Computed values

| crystal | space group | system | functional | remark | result | measured |
|---|---|---|---|---|---|---|
| SrEu2Ti2O7 | I4/mmm, no. 139 | - | r2SCAN shifted to the HSE06 gap | - | theoretical absorption edge offset above Eg 0.18 eV; direct absorption onset at α = 10 μm⁻¹ 0.88 eV; optical absorption coefficient for vertical transitions at a wavelength of 589 nm 14 per μm; theoretical maximum power conversion efficiency of a 0.5 μm thick solar cell from direct absorption 16.6 % | - |
| cubic InSb (110)/monoclinic BiO2 (11-1) junction | - | - | r2SCAN+rVV10 | - | interfacial work of separation 1.57 J/m2; d_min (film–substrate) 1.87 Å; interface dipole (ID) -0.79 eV | - |
| half-Heusler MnNiSb | F-43m, no. 216 | - | BLYP | - | V/N 18.2 A^3/atom | volume 17.29 Å³/atom (diffraction) |
| Ga2GeSe | P-4m2, no. 115 | - | G0W0 with spin-orbit coupling | - | theoretical energy band gap 0.89 eV | - |
| BaSn(AsO4)2 | P-3, no. 147 | - | r2SCAN | - | me* (∥ ab) 0.46 m_e; me*[001] 0.53 m_e | - |
| NaLiCa2I6 | R3, no. 146 | - | PET-OMat-S (machine-learned potential) | - | G_VRH 7.23 GPa; polycrystalline Young's modulus (Hill) 18.84 GPa; elastic tensor component C11 24.05 GPa; elastic tensor component C12 11.02 GPa; elastic tensor component C13 11.82 GPa; elastic tensor component C33 26.63 GPa | - |
| zinc-blende GaP | F-43m, no. 216 | conduction-band electrons | PBEsol on HSE06 bands | The power factor isn't converged with the carriers' mesh of wavevectors | phonon cutoff energy 48 meV | - |
| Be3Bi2P4 | P-1, no. 2 | - | r2SCAN+rVV10 | - | formation energy per atom -0.23 eV atom⁻¹ | - |
| Y2IrPd3In2 | P3m1 | - | r2SCAN | - | B0 116 GPa | - |
| CaY2Pt3 | P4/mmm | - | r2SCAN | - | average Ca Bader charge 1.38 e; average Y Bader charge 1.76 e; average Pt Bader charge -1.63 e | - |
| amorphous Ta28.57O71.43 (at.%) | - | Ti_i center, site-to-site average | HSE06 | this method failed its lab check; a learned potential made the glass; only 2 of 6 sites gave a value | Anderson effective correlation energy U for the +1 charge state 0.89 eV | - |
| Mg3In | R-3m, no. 166 | - | r2SCAN | - | e-ph-limited resistivity at 300 K, minimised over current direction 10.41 uOhm cm | - |
| TiSnSe4 | P2221 | - | LAK | doubtful: it includes the strain energy of another functional's geometry | formation energy per atom -0.68 eV atom⁻¹ | - |
| KErO2 | R-3m, no. 166 | C_O center | r2SCAN with HSE06 band edges | further charges may be stable | ZPL (h⁺ capture at q = -1) 3.52 eV; Franck–Condon shift for hole capture at charge -1 0.95 eV; average phonon energy for hole capture in charge state -1 46 meV; lower limit of the Huang-Rhys parameter for hole capture at q = -1 20.5; classical hole capture barrier from the configuration coordinate diagram (initial charge -1) 1.76 eV; peak emission energy Eem for hole capture at charge -1 (if radiative) 2.58 eV | - |
| Ba2SrWO6 | C2/m, no. 12 | - | r2SCAN+D3(BJ) | - | V/N 15.7 A^3/atom | - |
| ThCl4 | I41/amd, no. 141 | Nb_Th center | r2SCAN+rVV10 with HSE06 band edges | further charges may be stable | ZPL (h⁺ capture at q = -1) 2.91 eV; Franck–Condon shift for hole capture at charge -1 0.67 eV; average phonon energy for hole capture in charge state -1 31 meV; lower limit of the Huang-Rhys parameter for hole capture at q = -1 21.6; classical hole capture barrier from the configuration coordinate diagram (initial charge -1) 1.87 eV; peak emission energy Eem for hole capture at charge -1 (if radiative) 2.24 eV | - |
| Tl2Au2PuSe4 | C2/m, no. 12 | - | r2SCAN+rVV10 | - | Vzz at the Tl nucleus -3.77 ×10²¹ V/m²; EFG asymmetry parameter η at the Tl site 0.40 | - |
| Nd2Bi | I4/mmm, no. 139 | - | r2SCAN+rVV10 | - | N(EF) 0.81 per eV per atom | - |
| Rb2KInF6 | Fm-3m, no. 225 | - | r2SCAN | - | Vzz at the Rb nucleus 0.00 ×10²¹ V/m²; Vzz at the K nucleus 0.00 ×10²¹ V/m²; Vzz at the In nucleus 0.00 ×10²¹ V/m²; Vzz at the F nucleus 5.80 ×10²¹ V/m²; EFG asymmetry parameter η at the F site 0.00 | - |
| CsCuInBr6 | P1, no. 1 | - | HSE06 | - | theoretical smallest direct band-gap energy Eg,dir 1.98 eV | - |
| PbO2 | C2/m, no. 12 | calculated at 300 K | r2SCAN | - | lattice thermal conductivity along the a axis 6.8 W/mK; lattice thermal conductivity along [010] 14 W/mK; κph ∥ c 5.8 W/mK | - |
| Ho3Cu3Sb4 | I-43d, no. 220 | - | r2SCAN | - | shear modulus G 56.2 GPa; E 138 GPa; Poisson's ratio σ 0.23; density 9.05 g/cc; bulk modulus 84.9 GPa; A^U 0.00 | - |
| ordered Cu7In0.5Ga0.5 | P4/mmm, no. 123 | - | r2SCAN | - | nearest-neighbour Cu–Cu distance 2.49 Å; nearest-neighbour Cu–Ga distance 2.60 Å; nearest-neighbour Cu–In distance 2.62 Å | - |
| Nd2O2(CN2) | P-3m1, no. 164 | - | r2SCAN | - | vibrational Helmholtz energy A_vib at 50 K 81 meV/atom; vibrational Helmholtz energy A_vib at 100 K 79 meV/atom; vibrational Helmholtz energy A_vib at 200 K 69 meV/atom; vibrational Helmholtz energy A_vib at 298 K 52 meV/atom; vibrational Helmholtz energy A_vib at 600 K -37 meV/atom; vibrational Helmholtz energy A_vib at 1000 K -208 meV/atom | - |
| LaAgP2Se6 | P-31c | - | r2SCAN+rVV10 | - | V/N 27.1 A^3/atom | - |
| PbMnInBr5 | C2/c, no. 15 | - | HSE06 | - | theoretical energy band gap 3.71 eV | - |
| PtMoS4 | C2/m, no. 12 | - | r2SCAN+rVV10 | - | density 6.164 g/cc; average nearest-neighbor distance 2.406 Å; cell length a 12.27 Å; unit-cell edge length b 3.403 Å; unit-cell edge length c 6.189 Å; cell angle beta (conventional cell) 119.1 degrees | - |
| ScRhGe | Pnma | - | r2SCAN | - | shear modulus G 66.5 GPa; E 173 GPa; Poisson's ratio σ 0.30; density 7.34 g/cc; bulk modulus 145 GPa; A^U 0.23 | - |
| VAsTe4 | C2/m | - | r2SCAN+rVV10 | - | ρλ product along the least favorable axis 129 ×10⁻¹⁶ Ω m²; spin polarisation of the current -50 % | - |
| amorphous B37C31H32 (at.%, density 2.208 g/cm³) | - | - | r2SCAN+rVV10 | a learned potential made the glass; the glass is under strong stress | Cahill-Watson-Pohl minimum thermal conductivity at T = 300 K 2.0 W/mK; Cahill–Pohl κ_min(T → ∞) 4.3 W/mK; P-wave velocity VP 12.0 km/s; transverse speed of sound 6.72 km/s | - |
| ordered Ga0.25Al0.75As | P-43m, no. 215 | biaxial ε∥ = -3%, (001) plane | GFN1-xTB (tight binding) | - | total energy per atom referenced to zero strain 11.07 meV/atom; half-trace of the in-plane stress tensor (compression negative) -2.796 GPa | - |
| BaFe2O4 | P21, no. 4 | - | r2SCAN+U | - | theoretical smallest direct band-gap energy Eg,dir 3.59 eV | - |